[DFT (PBEsol)] Ti3Sb in No. 223: bulk modulus = 130 GPa
[DFT (PBEsol)] Al3GaP4 in No. 215: bulk modulus = 87 GPa
[DFT (PBEsol)] B2 TiOs in Pm-3m: bulk modulus = 271 GPa
[PET-OMAD-S (machine-learned potential)] SrCa3 in No. 221: bulk modulus = 16 GPa
[DFT (PBEsol)] TiRuPtSi2 in I-4m2: bulk modulus = 200 GPa
[DFT (PBE)] WGe2Ru in No. 225: bulk modulus = 203 GPa
[r²SCAN+rVV10] half-Heusler LiMgBi in No. 216: bulk modulus = 36 GPa
[r2SCAN meta-GGA] ScF3 in No. 82: bulk modulus = 120 GPa [experimental value: ScF3 (Pm-3m): bulk modulus = 60 GPa (powder, high-pressure diffraction in silicone oil)]
[DFT (PBEsol)] Cu3Au-type HfRh3: bulk modulus = 249 GPa
[PET-OMAD-S (machine-learned potential)] AuCu3-type LaSn3: bulk modulus = 58 GPa [experimental value: bulk modulus = 51.5 GPa (295 K, from elastic constants of the neutron phonon dispersion)]
[r2SCAN meta-GGA] Mn3FeO7(OH) in Cm: bulk modulus = 204 GPa
[r2SCAN meta-GGA] ScCu2Ge2 in No. 139: bulk modulus = 115 GPa